Calculated properties

* CoAl3 intermetallic (space group P4/mmm, tetragonal): DFT-PBEsol bulk modulus 113 GPa
* In2GaAl2As5 (space group R3m), (11-20) surface, 4.1 Å film: MACE-MPA-0 (machine-learned potential) surface energy 0.5 J/m²
* AlB2-type ScB2 (space group P6/mmm): DFT-r2SCAN lowest optical phonon at the zone centre (negative if imaginary) 418.6 cm⁻¹, resistivity from phonons at 300 K (in the basal plane) 8.473 μΩ cm, resistivity from phonons at 300 K (along c) 9.376 μΩ cm, electron-phonon coupling constant λ 0.320, electrons' mean free path at 300 K 13.43 nm [experimental value: resistivity = 55 μΩ cm, resistivity = 15 μΩ cm (295 K)]
* potassium tetrafluoroaluminate (space group I4_1/a, tetragonal): DFT-PBE density 2.38 g/cm³, energy above competing phases 22 meV/atom, cohesive energy 4.82 eV/atom
* Ba2AuAlGe2 (space group Imm2): DFT-PBE density 6.16 g/cm³, energy above competing phases 24 meV/atom, cohesive energy 3.54 eV/atom, states at Fermi level 0.60 per eV per atom
* Cu2Pd3Se4 (copper palladium selenide) (space group P2_1/c, monoclinic): DFT-r2SCAN energy of formation -0.3 eV per atom
* Cs2PdI4 (cesium palladium iodide) (space group P4/mmm, tetragonal): an optimally tuned hybrid (PBE-based) tuned share of exact exchange at short range 40.6 %, spread of the Wannier function that it's tuned on 2.81 Å²
* zincblende gallium arsenide (space group F-43m, cubic), shear strain of +1.5% between the [110] and [001] directions: DFT-PBEsol (remark: without LO-TO splitting) top optical phonon 270 cm⁻¹ [experimental value: unstrained GaAs (F-43m): highest zone-centre phonon = 267.5 cm⁻¹ (zone-centre TO phonon)]
* Rh3Cd2Ge (rhodium cadmium germanide) (space group Cmmm, orthorhombic), (100) facet: RPBE adsorption energy of H by RPBE -0.27 eV, adsorption energy of CH3 by RPBE 1.26 eV, adsorption energy of H less that of CH3 by RPBE -1.53 eV
* Th2CH3 (space group P-3m1): DFT-r2SCAN density 10.14 g/cm³, energy above competing phases -3 meV/atom, cohesive energy 5.02 eV/atom, states at Fermi level 0.28 per eV per atom
* HfSnC2 (hafnium tin carbide) (space group P-4m2, tetragonal): AM05 lowest optical phonon at the zone centre (negative if imaginary) 119.5 cm⁻¹
* KMgP (potassium magnesium phosphide) (space group P4/nmm, tetragonal): r²SCAN+rVV10 (remark: without LO-TO splitting) top optical phonon 349 cm⁻¹
* Ba2GaSi3 (barium gallium silicide) (space group P3m1, trigonal): DFT-PBEsol phonon-limited resistivity at 300 K along the best direction 41.14 μΩ cm, ratio of the highest to the lowest resistivity by direction 3.16, phonon-limited resistivity at 77 K by Ziman's formula 8.87 μΩ cm, rise of the phonon-limited resistivity with temperature at 300 K 0.36 % per K, Drude lifetime of the electrons at 300 K 9.0 fs, plasma energy in PBEsol 3.20 eV
* Na23Ba6B30 (sodium barium boride) (space group P4/mmm, tetragonal), wavelength: 800, thickness: 10: DFT-r2SCAN contrast of the reflectance between polarisations at 800 nm 6 points
* Tl2CdSnSe4 (space group I-42m): DD-r²SCANH with spin-orbit coupling computed band gap 1.2 eV [experimental value: band gap = 1.39 eV (optical)]
* TiRuAgCu intermetallic (space group I-4m2, tetragonal): DFT-PBEsol bulk modulus 187 GPa
* K2Fe2O7B2 (space group P321, trigonal): DFT-r2SCAN density 2.83 g/cm³, energy above competing phases 14 meV/atom, cohesive energy 5.48 eV/atom
* Pt (space group Fm-3m): DFT-PBEsol density of states within about 0.4 eV of the Fermi level 1.492 states/eV per atom, Drude plasma energy (mean over directions) 8.896 eV, resistivity times mean free path, ρλ (mean over directions) 3.453 10⁻¹⁶ Ω m² [experimental value: plasma energy = 5.1 eV]
* BaHfB2O6 (space group R-3, rhombohedral): DFT-r2SCAN net moment 0.0 μB per atom
* BN: monolayer hexagonal BN with 3 C added and 1 N removed, structure 725dd1: PBEsol energy from the start 2.12 eV
* PbBiTh4N4 (lead bismuth thorium nitride) (space group P-3m1, trigonal): r²SCAN+rVV10 net moment 0.0 μB per atom
* diamond-cubic germanium (space group Fd-3m, cubic), at 0.5 gigapascals: DFT (LDA) volume 23 Å³ per atom [experimental value: Ge (Fd-3m) at ambient pressure: volume = 22.64 Å³/atom (298 K, diffraction)]
* TiCuSn (space group P63/mmc): DFT-r2SCAN volume 17 Å³ per atom
* CdSnSeBr2 (space group Pnma): r²SCAN+rVV10 volume 29 Å³ per atom